First-principles data

Calculations on TaRh5Al4 (space group P4/mmm) with DFT (r2SCAN) yield a width of the hyperbolic region of 0.00 eV and an average imaginary part of the interband relative permittivity (800–2500 nm) of 27.
Calculations on BiGa2O2(AsO4) (space group C2/c, No. 15) with DFT (r2SCAN) yield a mean atomic volume of 14 Å³/atom.
Calculations on Co3Ga4 (space group R-3m, No. 166) with DFT (r2SCAN) yield a dω/dP of the highest-frequency phonon of 4.0 cm-1/GPa, a −∂ln ν/∂ln V for the topmost phonon mode of 2.13, a lowest mode gamma of vibrations at 50 cm-1 or higher of 1.6 and a bulk modulus B of 141 GPa.
With r²SCAN+SOC, we obtain for free carriers (electrons) in SrSe2O5 (space group P-1, No. 2) a S (600 K, doping 1e+18 cm⁻³) of -723 μV/K, a S (600 K, doping 1e+19 cm⁻³) of -525 μV/K, a S (600 K, doping 1e+20 cm⁻³) of -327 μV/K and a S (600 K, doping 1e+21 cm⁻³) of -132 μV/K.
Calculations on Sn substituting for Ti (site 1 of 4) in Ti8CN4 (space group P-4m2) (1 in 16) with r²SCAN+rVV10 yield a D(E) averaged from about 0.4 eV below to about 0.4 eV above E_F of 0.530 states/eV per atom.
With r²SCAN+rVV10, we obtain for amorphous silicon aluminum calcium oxynitride (Si0.69Al0.17Ca0.14O1.183N0.394) (remark: a learned potential made the glass; this method failed its lab check; its conductivities tend to be low) an AF thermal conductivity at 600 K of 1.18 W/m·K.
With hybrid DFT (HSE06), we obtain for K2SnCl4F2 (space group C2/m, No. 12) a computed smallest valence-to-conduction band separation at the same k-point of 4.69 eV, a computed band gap in the presence of spin-orbit coupling of 4.69 eV and a computed spin-orbit-corrected direct band-gap energy of 4.69 eV.
Calculations on RbTl2InCl4 (space group P2/m, No. 10) with hybrid DFT (HSE06) yield a computed smallest valence-to-conduction band separation at the same k-point of 2.78 eV, a computed band gap in the presence of spin-orbit coupling of 2.63 eV and a computed spin-orbit-corrected direct band-gap energy of 2.63 eV.
With r²SCAN+rVV10, we obtain for BaMgBr4 (space group I41/a) an average electron effective mass of 0.34 mₑ.
Calculations on Ba2PdTeO6 (space group C2/m, No. 12) with DFT (r2SCAN) yield a K_0 of 103 GPa.
With hybrid DFT (HSE06), we obtain for Gd(OH)2Cl (space group Pnma, No. 62) a computed smallest valence-to-conduction band separation at the same k-point of 6.12 eV.
Calculations on K3CdB5O10 (space group P2_1/c, No. 14) with DFT (r2SCAN) yield a mean atomic volume of 13 Å³/atom. As measured, K3CdB5O10 (P21/c) has a volume of 13.75 Å³/atom (296 K, diffraction).
Calculations on K3Ir(CN)6 (space group Pbcn, No. 60) with DFT (r2SCAN) yield an average electron effective mass of 2.80 mₑ.
Calculations on Ag3AuIn2Ga2Te8 (space group P-4, No. 81) (temperature: 300) with Boltzmann equation in r²SCAN+rVV10 yield a mean κ_lat at T = 300 K obtained by solving the phonon Boltzmann equation with r2SCAN force constants of 0.51 W/m·K, a worst-direction phonon thermal conductivity k_ph at 300 K (Boltzmann transport, r2SCAN) of 0.42 W/m·K, a κ_L anisotropy (max/min) at 300 K from the r²SCAN phonon BTE of 1.31 and an average frequency-normalised phonon linewidth at 300 K (Boltzmann transport, r2SCAN) of 6.30 %.
Calculations on holes in BaSrNb4O12 (space group P4/mmm) with HSE06+SOC yield a S (300 K, doping 1e+18 cm⁻³) of 757 μV/K, a S (300 K, doping 1e+19 cm⁻³) of 559 μV/K, a S (300 K, doping 1e+20 cm⁻³) of 361 μV/K and a S (300 K, doping 1e+21 cm⁻³) of 167 μV/K.
With r²SCAN+U+rVV10, we obtain for RbAgMnBr6 (space group P312, No. 149) a zz component of the Rb electric-field-gradient tensor in its principal axis system of -2.20 ×10²¹ V/m², a quadrupole asymmetry parameter for rubidium of 0.00, a Rb NQCC (absolute value) of 7.10 MHz, a highest Rb NQR frequency of 3.55 MHz, a zz component of the Ag electric-field-gradient tensor in its principal axis system of 1.16 ×10²¹ V/m² and a quadrupole asymmetry parameter for silver of 0.00.